Task: estimate the r2SCAN+U result for rhombohedral CoSnO$_{3}$ (R3c, #161).
Answer: V/N 11.3 Å³/atom

Q: What does r2SCAN meta-GGA give for YHf2B6 (P6/mmm)?
A: The V/N is 10.6 Å³/atom.

Task: estimate the DFT (PBEsol) result for tetragonal MgZn$_{2}$WN$_{4}$ (I-42m, #121).
Answer: V/N 12.3 Å³/atom

Task: estimate the r2SCAN+rVV10 result for FrBiCdCl6 (P312).
Answer: V/N 36.2 Å³/atom

Task: estimate the r2SCAN meta-GGA result for NbMnFe (Imma).
Answer: V/N 12.7 Å³/atom

Q: What does r2SCAN+rVV10 give for the random-alloy phase of HfS$_{1.872}$O$_{0.128}$ (P-3m1, #164)?
A: The V/N is 22.1 Å³/atom.

Task: estimate the DFT (PBEsol) result for hexagonal Al$_{4}$SiC$_{4}$ (+0.75% uniaxial strain along [11-20]).
Answer: V/N 11.3 Å³/atom
Measurements on unstrained Al4SiC4 (P63mc) find a volume of 11.20 Å³/atom (298 K, diffraction).

Q: What does r2SCAN+rVV10 give for rhombohedral YAg$_{3}$Te$_{3}$ (R-3, #148)?
A: The V/N is 27.1 Å³/atom.

Task: estimate the r2SCAN meta-GGA result for TiP-type HfP.
Answer: V/N 18.0 Å³/atom

Q: What does DFT (PBEsol) give for rhombohedral Sn$_{5}$S$_{2}$Se$_{2}$Te (R3m, #160) (+1.2% biaxial strain in the (10-10) plane)?
A: The V/N is 26.4 Å³/atom.

Q: What does DFT (PBEsol) give for monoclinic Zn$_{2}$MoO$_{4}$ (C2/c, #15)?
A: The V/N is 13.0 Å³/atom.

Q: What does optPBE-vdW give for LiAlO2 (Pna21)?
A: The V/N is 10.4 Å³/atom.
In experiments on LiAlO2 (P41212), the volume is 10.52 Å³/atom (diffraction).

Task: estimate the r2SCAN+rVV10 result for trigonal Mg$_{2}$Ga$_{2}$S$_{5}$ (P-3m1, #164).
Answer: V/N 19.9 Å³/atom

Task: estimate the PET-OMat-S (machine-learned potential) result for Ba2CoGa (R3m) (-0.5% uniaxial strain along [11-20]).
Answer: V/N 36.2 Å³/atom

Q: What does r2SCAN meta-GGA give for tetragonal Fe$_{3}$Pd$_{4}$Si (I4/mmm, #139) (remark: not the ground state)?
A: The V/N is 13.7 Å³/atom.

Task: estimate the r2SCAN meta-GGA result for orthorhombic CaAuIn$_{2}$ (Cmcm, #63).
Answer: V/N 23.6 Å³/atom
Experiment gives CaAuIn2 (Cmcm) a volume of 23.29 Å³/atom (diffraction).

Task: estimate the rVV10 result for rhombohedral CaMgAsI (R-3m, #166).
Answer: V/N 29.7 Å³/atom

Task: estimate the r2SCAN+rVV10 result for orthorhombic Al$_{3}$Ga$_{4}$N$_{4}$P$_{3}$ (Imm2, #44) (+3% uniaxial strain along [010]).
Answer: V/N 14.7 Å³/atom

Q: What does r2SCAN+rVV10 give for monoclinic Mg$_{6}$Se$_{5}$S (C2/m, #12)?
A: The V/N is 19.8 Å³/atom.

Task: estimate the r2SCAN meta-GGA result for tetragonal Gd$_{2}$Si$_{2}$O$_{7}$ (P4$_{1}$2$_{1}$2, #92).
Answer: V/N 12.6 Å³/atom
Measurements on Gd2Si2O7 (P-1) find a volume of 12.29 Å³/atom (diffraction).

Task: estimate the r2SCAN meta-GGA result for CaCuZn (Imm2).
Answer: V/N 19.4 Å³/atom

Task: estimate the r2SCAN+SOC result for hexagonal Hf$_{2}$SiO (P6$_{3}$/mmc, #194) (+0.5% biaxial strain in the (0001) plane).
Answer: V/N 14.5 Å³/atom

Q: What does r2SCAN+rVV10 give for monoclinic Ag$_{2}$HgGeTe$_{3}$Se (Cm, #8)?
A: The V/N is 29.9 Å³/atom.

Q: What does rMS-RPBEl give for cubic PtGe$_{2}$ (Fm-3m, #225)?
A: The V/N is 18.1 Å³/atom.
As measured, PtGe2 (Pnnm) has a volume of 17.39 Å³/atom (diffraction).